{"formula": "orthorhombic AuAlO2", "sg": "Pna21", "xc": "MACE-MPA-0 (machine-learned potential)", "volume [Å³ per atom]": 14.4}
{"formula": "orthorhombic TaMo3", "sg": "Immm", "xc": "EAM (force field)", "volume [Å³ per atom]": 16.1}
{"formula": "Cu3Se2S", "sg": "P63/mmc", "xc": "r2SCAN+rVV10", "volume [Å³ per atom]": 18.4}
{"formula": "tetragonal Ga3PAs2", "sg": "I-4m2", "case": "biaxial ε∥ = +2.4%, (001) plane", "xc": "WC", "volume [Å³ per atom]": 22.7}
{"formula": "tetragonal ordered In0.5Ga0.5Te", "sg": "I4/mcm", "case": "uniaxial strain ε = -0.5% along [100]", "xc": "BEEF-vdW", "volume [Å³ per atom]": 32.7}
{"formula": "tetragonal Sr2PdGa4Ge3", "sg": "P-4m2", "xc": "r²SCAN", "volume [Å³ per atom]": 21.1}
{"formula": "beta-V2O5", "case": "biaxial ε∥ = -1.2%, (001) plane", "measured": "unstrained V2O5 (Pmmn): volume 12.91 Å³/atom (diffraction)", "xc": "LDA", "volume [Å³ per atom]": 10.7}
{"formula": "C4H4As8", "sg": "P21/c", "case": "at 2 GPa", "xc": "r2SCAN+D3(BJ)", "volume [Å³ per atom]": 15.9}
{"formula": "orthorhombic RaRe2O6", "sg": "Cmmm", "xc": "r²SCAN", "volume [Å³ per atom]": 14.1}
{"formula": "Cu2ZnGeTe3S", "sg": "Cm", "case": "+2.4% uniaxial strain along [010]", "xc": "PET-OMAD-S (machine-learned potential)", "volume [Å³ per atom]": 24.6}
{"formula": "In2Se2.889O0.111", "sg": "P61", "case": "chemically disordered alloy", "xc": "r2SCAN+rVV10", "volume [Å³ per atom]": 28.4}
{"formula": "monoclinic AuGaTe", "sg": "P21/c", "xc": "r2SCAN+rVV10", "volume [Å³ per atom]": 25.0}
{"formula": "ZrTa2C3", "sg": "Immm", "xc": "r²SCAN", "volume [Å³ per atom]": 11.7}
{"formula": "orthorhombic PbHg2SSe2", "sg": "Cmc21", "xc": "PET-MAD-S 1.6 (machine-learned potential)", "volume [Å³ per atom]": 31.2}
{"formula": "Sc3HfN4", "sg": "Cmmm", "xc": "HSE", "volume [Å³ per atom]": 11.3}
{"formula": "Cd3S2Se", "sg": "C2/c", "xc": "r2SCAN+rVV10", "volume [Å³ per atom]": 20.9}
{"formula": "orthorhombic Au5In2", "sg": "Cccm", "xc": "PET-OMat-S (machine-learned potential)", "volume [Å³ per atom]": 19.7}
{"formula": "rhombohedral YbFe2O4", "sg": "R-3m", "measured": "volume 12.33 Å³/atom (diffraction)", "xc": "r2SCAN0", "volume [Å³ per atom]": 12.2}
{"formula": "cubic Ra2ZrTiO6", "sg": "Fm-3m", "xc": "GGA-PBEsol", "volume [Å³ per atom]": 14.0}
{"formula": "Co5Pb", "sg": "Cmmm", "xc": "GGA-PBEsol", "volume [Å³ per atom]": 12.2}
{"formula": "orthorhombic Sr2Mn4Si3Ge", "sg": "Amm2", "xc": "GGA-PBEsol", "volume [Å³ per atom]": 17.2}
{"formula": "cubic Rb2LiMoF6", "sg": "Fm-3m", "xc": "r2SCAN+U", "volume [Å³ per atom]": 14.5}
{"formula": "pyrite-type ZnS2", "xc": "r²SCAN", "volume [Å³ per atom]": 17.6}
{"formula": "tetragonal MgTaNi2", "sg": "P4/mmm", "xc": "r²SCAN", "volume [Å³ per atom]": 13.9}
{"formula": "orthorhombic Co4RhNiAl6", "sg": "Imm2", "case": "uniaxial strain ε = -0.5% along [001]", "xc": "r²SCAN", "remark": "doubtful", "volume [Å³ per atom]": 11.8}
{"formula": "trigonal InAl5P3N3", "sg": "P3m1", "xc": "PET-MAD-S 1.6 (machine-learned potential)", "volume [Å³ per atom]": 15.9}
{"formula": "monoclinic CsThS3", "sg": "C2/m", "xc": "r2SCAN+rVV10", "volume [Å³ per atom]": 31.3}
{"formula": "monoclinic YAgGe2S4", "sg": "P2/m", "xc": "TM", "volume [Å³ per atom]": 20.2}
{"formula": "CsK3Au2Bi2", "sg": "Pm", "xc": "HSE", "volume [Å³ per atom]": 38.6}
{"formula": "Rb5O2Cl", "sg": "I4/mcm", "xc": "r2SCAN+rVV10", "volume [Å³ per atom]": 26.3}
{"formula": "Na7Co2O6", "sg": "C2/c", "measured": "volume 14.47 Å³/atom (diffraction)", "xc": "BLYP", "volume [Å³ per atom]": 15.0}
{"formula": "tetragonal MgCd2BeS4", "sg": "I-4", "xc": "r2SCAN+rVV10", "volume [Å³ per atom]": 21.2}